Crystal	Space group	System	experimental value	Theory	Volume [Å³ per atom]
SrMg$_{4}$Pt	Pmma	-	-	r2SCAN	24.8
AgCuVO$_{4}$	I$\bar{4}$	-	-	r2SCAN	13.8
Nb$_{6}$InGa	Pm$\bar{3}$	under uniaxial strain of +2.4% in the [111] direction	-	PET-OMAD-S (machine-learned potential)	17.6
Ba$_{3}$Mg$_{2}$Cu$_{2}$As$_{4}$	P$\bar{3}$m1	-	-	PBEsol	25.1
Ge$_{3}$Bi$_{2}$Se$_{2}$Te$_{4}$	R3m	-	-	optPBE-vdW	30.6
NaAg2AsO4	I-42m	-	-	r2SCAN	15.0
monoclinic LiYO$_{2}$	-	-	volume 12.87 Å³/atom (diffraction)	r2SCAN	13.0
Ba$_{2}$AgZn$_{4}$Ga$_{3}$	P$\bar{4}$m2	-	-	r2SCAN	22.2
Pb$_{3}$SeTe$_{2}$	P$\bar{3}$m1	-	-	PET-MAD-S 1.6 (machine-learned potential)	33.3
Y$_{2}$PtZn	P4/mmm	-	-	r²SCAN-L	21.9
NaNi(SO4)F·2H2O	P21/m	-	-	r²SCAN+U	9.5
HfAg$_{3}$	P4/nmm	-	-	r2SCAN	18.6
MnC4H4O4·4H2O	P-1	-	volume 8.60 Å³/atom (293 K, diffraction)	r²SCAN+U+rVV10	8.2
In4S2Se3Te	Pm	-	-	rev-vdW-DF2	26.8
FeCo$_{5}$Pt$_{12}$	Cmmm	-	-	r2SCAN	14.1
Ag$_{5}$Al$_{2}$	C2/c	-	-	r2SCAN	16.6